When a two-dimensional (2D) nanosheet of Bi<sub>3</sub>SbTe<sub>6</sub> is calculated with DFT-HSE06, the calculated maximum gap around the Fermi energy is 1.250 eV and the calculated HOMO-LUMO energy gap ΔE<sub>HL</sub> is 1.250 eV.
When a neutral O interstitial in SiGe [P1] (32-atom cell) is calculated with HSE03, the calculated maximum gap around the Fermi energy is 1.006 eV and the calculated HOMO-LUMO energy gap ΔE<sub>HL</sub> is 1.006 eV. In experiments on Si0.5Ge0.5 (alloy, amorphous), the optical gap is 1.43 eV (film, hydrogenated a-Si,Ge:H, about 50 at.% Ge, magnetron sputtered, Tauc plot).
When LiZnN [F-43m] is calculated with DFT-PBEsol, the calculated maximum gap around the Fermi energy is 0.490 eV and the calculated HOMO-LUMO energy gap ΔE<sub>HL</sub> is 0.490 eV. In the lab, it shows a band gap of 1.91 eV (at an unstated temperature).
When a neutral missing oxygen atom (Va<sub>O</sub>) (site 4 of 8) in HfTi<sub>2</sub>VO<sub>8</sub> [Pm, No. 6] (24-atom simulation cell) is calculated with DFT-HSE06 (remark: doubtful), the calculated maximum gap around the Fermi energy is 1.415 eV.
When a neutral missing manganese atom (V<sub>Mn</sub>) in MnAl<sub>2</sub>O<sub>4</sub> spinel (56-atom simulation cell) is calculated with PW91 (remark: doubtful: the moment doesn't fit the electron count, so bands are partly filled on this k-mesh), the calculated maximum gap around the Fermi energy is 2.596 eV and the calculated HOMO-LUMO energy gap ΔE<sub>HL</sub> is 0.000 eV.
We ran HSE06@PBE on silicon at the calcium position (Si<sub>Ca</sub>) in alpha-CaF<sub>2</sub> (sublattice concentration 1/8) and found that its calculated maximum gap around the Fermi energy is 5.882 eV and its calculated HOMO-LUMO energy gap ΔE<sub>HL</sub> is 5.882 eV. As measured, undoped CaF2 (Fm-3m) has a band gap of 11.92 eV.
When rock-salt BaSe is calculated with HSE03, the calculated maximum gap around the Fermi energy is 2.556 eV and the calculated HOMO-LUMO energy gap ΔE<sub>HL</sub> is 2.556 eV. In experiments on it, the band gap is 3.7 eV.
When Y2ScGaN4 [R-3m] is calculated with DFT-r2SCAN, the calculated maximum gap around the Fermi energy is 0.989 eV and the calculated HOMO-LUMO energy gap ΔE<sub>HL</sub> is 0.989 eV.
We ran HSE03 on phosphorus at the oxygen position (P<sub>O</sub>) (3-fold site) in MgTiO<sub>3</sub> [C2/m, No. 12] (sublattice concentration 1/18) and found that its calculated maximum gap around the Fermi energy is 1.894 eV, its calculated HOMO-LUMO energy gap ΔE<sub>HL</sub> is 0.703 eV, its net spin magnetization integrated over the cell is 1 Bohr magnetons and its maximum atom-resolved spin moment is 0.670 Bohr magnetons. In the lab, undoped MgTiO3 (geikielite, R-3) shows a band gap of 3.7 eV.
When a two-dimensional (2D) nanosheet of InGaS<sub>2</sub> is calculated with DFT-HSE06, the calculated maximum gap around the Fermi energy is 2.809 eV and the calculated HOMO-LUMO energy gap ΔE<sub>HL</sub> is 2.809 eV.
When a neutral selenium-on-tin antisite (Se<sub>Sn</sub>) (next to 6 Se) in Sn<sub>2</sub>SSe<sub>3</sub> [P3m1, No. 156] (24-atom simulation cell) is calculated with DFT (LDA), the calculated maximum gap around the Fermi energy is 0.460 eV and the calculated HOMO-LUMO energy gap ΔE<sub>HL</sub> is 0.460 eV.
When antimony at the tin position (Sb<sub>Sn</sub>) in SnSiO<sub>4</sub> [Cmmm, No. 65] (sublattice concentration 1/4) is calculated with AM05, the calculated maximum gap around the Fermi energy is 1.218 eV and the calculated HOMO-LUMO energy gap ΔE<sub>HL</sub> is 0.000 eV.
We ran DFT-HSE06 on InAl<sub>2</sub>N<sub>3</sub> [Cm, No. 8] and found that its calculated maximum gap around the Fermi energy is 2.841 eV and its calculated HOMO-LUMO energy gap ΔE<sub>HL</sub> is 2.841 eV.
When GaAlAs<sub>2</sub> [P3m1, No. 156] (at a (0001) biaxial strain of +2.4%) is calculated with DFT-PBE, the calculated maximum gap around the Fermi energy is 0.549 eV and the calculated HOMO-LUMO energy gap ΔE<sub>HL</sub> is 0.549 eV.
We ran HSE06@PBE on Zn<sub>6</sub>S<sub>5</sub>Se [P3m1, No. 156] and found that its calculated maximum gap around the Fermi energy is 2.514 eV and its calculated HOMO-LUMO energy gap ΔE<sub>HL</sub> is 2.514 eV.
When γ-CuI is calculated with GFN1-xTB (tight binding), the calculated maximum gap around the Fermi energy is 2.678 eV and the calculated HOMO-LUMO energy gap ΔE<sub>HL</sub> is 2.678 eV. Experimentally, it has a band gap of 2.95 eV (sphalerite, 298 K, direct).
We ran WC on lead at the gallium position (Pb<sub>Ga</sub>) in InGaN<sub>2</sub> [P3m1, No. 156] (sublattice concentration 1/9) and found that its calculated maximum gap around the Fermi energy is 0.317 eV and its calculated HOMO-LUMO energy gap ΔE<sub>HL</sub> is 0.000 eV. Experimentally, In0.5Ga0.5N (alloy, wurtzite, P63mc) has a band gap of 1.75 eV (film, 295 K, optical absorption).
We ran B3LYP on vanadium at the chromium position in Li<sub>2</sub>CrO<sub>4</sub> [Cmcm, No. 63] (dopant: V, 25%) and found that its calculated maximum gap around the Fermi energy is 2.779 eV, its calculated HOMO-LUMO energy gap ΔE<sub>HL</sub> is 0.000 eV, its net spin magnetization integrated over the cell is 1 Bohr magnetons and its maximum atom-resolved spin moment is 0.309 Bohr magnetons.
When Mo<sub>4</sub>S<sub>5</sub>Se<sub>3</sub> [Pm, No. 6] is calculated with vdW-DF-cx, the calculated maximum gap around the Fermi energy is 0.609 eV and the calculated HOMO-LUMO energy gap ΔE<sub>HL</sub> is 0.609 eV.
We ran DFT-r2SCAN on GeSi3O8 [P2/m] and found that its calculated maximum gap around the Fermi energy is 4.887 eV and its calculated HOMO-LUMO energy gap ΔE<sub>HL</sub> is 4.887 eV.
We ran DFT-HSE06 on InGa3As4 [Cm] and found that its calculated maximum gap around the Fermi energy is 0.770 eV and its calculated HOMO-LUMO energy gap ΔE<sub>HL</sub> is 0.770 eV. In the lab, In0.25Ga0.75As (alloy, F-43m) shows a band gap of 1.18 eV (film, strained on GaAs, optical measurement).
We ran DFT-HSE06 on GeSi<sub>3</sub> [P3m1, No. 156] and found that its calculated maximum gap around the Fermi energy is 0.959 eV and its calculated HOMO-LUMO energy gap ΔE<sub>HL</sub> is 0.959 eV.
When a neutral native carbon interstitial (C<sub>i</sub>) in smithsonite (ZnCO<sub>3</sub>) [R-3c, No. 167] (40-atom simulation cell) is calculated with DFT (LDA), the calculated maximum gap around the Fermi energy is 1.820 eV and the calculated HOMO-LUMO energy gap ΔE<sub>HL</sub> is 1.820 eV.
We ran PBE0+D4 on N substituting for O (site 1 of 3) in β-Ga2O3 [C2/m] (1 in 18) and found that its calculated maximum gap around the Fermi energy is 4.318 eV, its calculated HOMO-LUMO energy gap ΔE<sub>HL</sub> is 4.318 eV, its net spin magnetization integrated over the cell is 1 Bohr magnetons and its maximum atom-resolved spin moment is 0.651 Bohr magnetons. Experiment gives undoped Ga2O3 (β, C2/m) a band gap of 4.85 eV (approximate).